{"formula": "GaPO4", "sg": "I-4", "xc": "r2SCAN", "calculated band gap [eV]": 5.6, "experimental value": "GaPO4 (P3121): band gap 7.1 eV"}
{"formula": "layered CoLiO2", "sg": "R-3m", "case": "-3% (10-10) biaxial strain, out-of-plane dimension fixed", "xc": "PBEsol", "mean distance to the nearest neighbour [Å]": 1.914, "shortest distance from Co to its first shell of neighbours [Å]": 1.883, "longest distance from Co to its first shell of neighbours [Å]": 1.898}
{"formula": "CsBS2", "sg": "R-3c", "xc": "r2SCAN", "calculated band gap [eV]": 3.2}
{"formula": "CaF2", "sg": "Fm-3m", "case": "+2% biaxial strain in the (111) plane", "xc": "PBEsol", "electron effective mass [electron masses]": 0.54}
{"formula": "SnSe, doped with 10^18.5 cm⁻³ Tl, grown at 360 °C with anion share 1", "xc": "VASP (PBEsol with hybrid band edges)", "log10 of the holes per cm³": 18.61, "log10 of the compensating charge per cm³": 12.1, "log10 of the solubility per cm³": 20.16, "supersaturation [eV]": -0.453}
{"formula": "LiF", "sg": "Fm-3m", "case": "at 3 GPa", "xc": "PET-OMAD-S (machine-learned potential)", "mean lattice thermal conductivity at 300 K [W/(m K)]": 18.94, "mean lattice thermal conductivity at 300 K with a single isotope of each element [W/(m K)]": 19.10, "experimental value": "LiF (Fm-3m) at ambient pressure: thermal conductivity 11 W/(m K)"}
{"formula": "CSi3", "sg": "R-3m", "xc": "LDA", "elastic constant C33 [GPa]": 218.1, "elastic constant C44 [GPa]": 9.21, "Poisson's ratio (Hill average)": 0.375, "Vickers hardness (empirical estimate) [GPa]": 5.374}
{"formula": "Tl3PS4", "sg": "P-1", "xc": "HSE06", "calculated least direct gap [eV]": 2.70, "experimental value": "Tl3PS4 (Pnma): band gap 2.2 eV (from P K emission and absorption edges, error 0.3 eV, X-ray emission and absorption)"}